{"compound": "Mg4CdTe5", "space_group": "#82", "method": "HSEsol", "formation energy from the elements [eV per atom]": -0.92}
{"compound": "GaSb-I", "system": "+1% uniaxial strain parallel to [001]", "method": "r2SCAN+rVV10", "strain energy [meV per atom]": 0.524, "uniaxial stress (tension positive) [GPa]": 0.624}
{"compound": "LiHf2N", "space_group": "P63/mmc", "method": "r²SCAN", "crystal density [g/cc]": 9.12, "formation energy ΔEcp relative to the most competing phases [meV per atom]": 227, "energy of cohesion [eV per atom]": 5.56, "electronic density of states at the Fermi level N(EF) [per eV per atom]": 0.23}
{"compound": "Ba4HfZrTi2O12", "space_group": "Amm2", "system": "-1% biaxial strain in the (100) plane", "method": "PET-OMat-S (machine-learned potential)", "volume per atom [Å^3/atom]": 14.1}
{"compound": "Mn3GeSeS3", "space_group": "R3m", "method": "r2SCAN+rVV10", "calculated band-gap energy [eV]": 0.43}
{"compound": "L12 ScGa3", "space_group": "#221", "system": "(111) biaxial strain, ε = -0.75%", "method": "GGA-PBE", "remark": "doubtful", "Fermi-surface average of vF [10⁵ m/s]": 6.296}
{"compound": "Mg2ZnGa2", "space_group": "#43", "method": "GGA-PBEsol", "total magnetic moment per atom [μB per atom]": 0.00}
{"compound": "w-AlN", "system": "(0001) biaxial strain, ε = -1.2%", "method": "PET-OMAD-S (machine-learned potential)", "volume per atom [Å^3/atom]": 10.3, "expt.": "unstrained AlN (P63mc): volume = 10.43 Å³/atom (diffraction)"}
{"compound": "KVWO6", "space_group": "#8", "method": "HSE", "calculated band-gap energy [eV]": 4.47}
{"compound": "BaPoO3", "space_group": "#74", "method": "r²SCAN", "crystal density [g/cc]": 7.72, "formation energy ΔEcp relative to the most competing phases [meV per atom]": -29, "energy of cohesion [eV per atom]": 4.50}
{"compound": "Rb3P", "space_group": "#194", "method": "LAK", "crystal density [g/cc]": 3.00, "formation energy ΔEcp relative to the most competing phases [meV per atom]": 10}
{"compound": "CoRu3Al4", "space_group": "#229", "method": "GGA-PBEsol", "polycrystalline longitudinal elastic wave velocity vl [km/s]": 6.896, "shear sound speed (polycrystalline) [km/s]": 3.848, "θD from elastic constants [K]": 545.6}
{"compound": "Ag3VSe4", "space_group": "I-43m", "method": "GGA-PBEsol", "lowest zone-center optical phonon frequency (negative if imaginary) [cm-1]": -25.30}
{"compound": "Ac2O2Te", "space_group": "#139", "system": "temperature: 300, bands: hse06, carriers: holes, doping: 19", "method": "AMSET (r2SCAN's bands fitted to HSE06's, with spin-orbit coupling)", "AMSET hole drift mobility at room temperature [cm2/V·s]": 21, "hole drift mobility along the second-best axis at room temperature from AMSET [cm2/V·s]": 30, "polar optical phonon (POP) fraction of intrinsic hole scattering at room temperature [%]": 96, "hole POP scattering rate at room temperature (undoped crystal) [per ps]": 159.4, "hole mobility at p = 10¹⁹ cm⁻³ and 300 K (AMSET) [cm2/V·s]": 37, "hole conductivity σp from AMSET (10¹⁹ holes/cm³, 300 K) [S/cm]": 59}
{"compound": "InAs–GaAs alloy (47% GaAs) doped with Zn to 10^18.5 cm⁻³, grown at 850 °C, anion share 0.6 and a hydrogen partial pressure of 10^−1 bar, with a post-growth anneal at 400 °C", "method": "VASP (PBEsol)", "remark": "in holes, at the solubility limit", "log₁₀(doping limit/cm⁻³)": 20.69}
{"compound": "cubic Na2S", "system": "P = 8 GPa", "method": "GGA-PBEsol", "calculated minimum direct band gap [eV]": 3.075}
{"compound": "KMgH3", "space_group": "#221", "system": "-1.5% uniaxial strain parallel to [111]", "method": "PET-MAD-S 1.6 (machine-learned potential)", "volume per atom [Å^3/atom]": 12.5, "expt.": "unstrained KMgH3 (Pm-3m): volume = 13.04 Å³/atom (diffraction)"}
{"compound": "Ni3RhCu2Al2", "space_group": "#42", "method": "PET-OMat-S (machine-learned potential)", "bulk modulus B [GPa]": 166}
{"compound": "half-Heusler MgPtSn", "method": "r²SCAN", "volume per atom [Å^3/atom]": 20.8}
{"compound": "Na3CoH6", "space_group": "#225", "method": "r²SCAN", "volume per atom [Å^3/atom]": 9.8}
{"compound": "La12Ni5Sn2", "space_group": "#44", "method": "r²SCAN", "calculated band-gap energy [eV]": 0.00}
{"compound": "Zr2Be3Si", "space_group": "P-6m2", "method": "r²SCAN", "volume per atom [Å^3/atom]": 14.0}
{"compound": "Pt2Si", "space_group": "I4/mmm", "system": "+3% biaxial strain in the (001) plane, other dimensions held", "method": "GGA-PBEsol", "lowest zone-center optical phonon frequency (negative if imaginary) [cm-1]": 126.3, "ρab (phonon-limited, 300 K) [micro-ohm cm]": 6.313, "phonon-induced electrical resistivity in the c direction at room temperature [micro-ohm cm]": 5.126, "electron-phonon coupling parameter": 0.326, "mean free path le of conduction electrons at room temperature [nm]": 28.14, "expt.": "Pt2Si (I4/mmm): resistivity = 35.2 μΩ cm (film, 295 K, four-point probe)"}
{"compound": "YSn3", "space_group": "#221", "system": "at the lattice parameters of YIn3", "method": "SevenNet-l3i5 (machine-learned potential)", "lowest zone-center optical phonon frequency (negative if imaginary) [cm-1]": 57.56}
{"compound": "Os3IrB4", "space_group": "#25", "method": "r²SCAN", "calculated band-gap energy [eV]": 0.00}
{"compound": "AlSb–GaSb alloy (28% GaSb) doped with Zn to 10^19.35 cm⁻³, grown at 700 °C, anion share 0.4 and a hydrogen partial pressure of 10^−1 bar, with a post-growth anneal at 450 °C", "method": "HSE (33% exact exchange) defect energies in mass action", "remark": "in holes, at the solubility limit", "log₁₀(doping limit/cm⁻³)": 19.96}
{"compound": "Gd2GaGe2", "space_group": "#127", "method": "r²SCAN", "bulk modulus B [GPa]": 72}
{"compound": "Fe2VAl", "space_group": "#139", "system": "NM calculation", "method": "r²SCAN", "formation energy from the elements [eV per atom]": -0.20}
{"compound": "α-Sn", "space_group": "#227", "system": "(001) biaxial strain, ε = +3%", "method": "GGA-PBEsol", "lowest zone-center optical phonon frequency (negative if imaginary) [cm-1]": 174.4}
{"compound": "LiTaO2", "space_group": "#160", "method": "HSE", "calculated Eg (direct) [eV]": 2.75}
{"compound": "YCrO4", "space_group": "I41/amd", "method": "GGA-PBE", "volume per atom [Å^3/atom]": 13.4, "expt.": "volume = 13.17 Å³/atom (diffraction)"}
{"compound": "cubic BAs", "method": "HSE06@PBE", "calculated band-gap energy [eV]": 1.83, "expt.": "band gap = 1.82 eV (cubic (zinc blende), single crystal, 300 K, UV-visible absorption)"}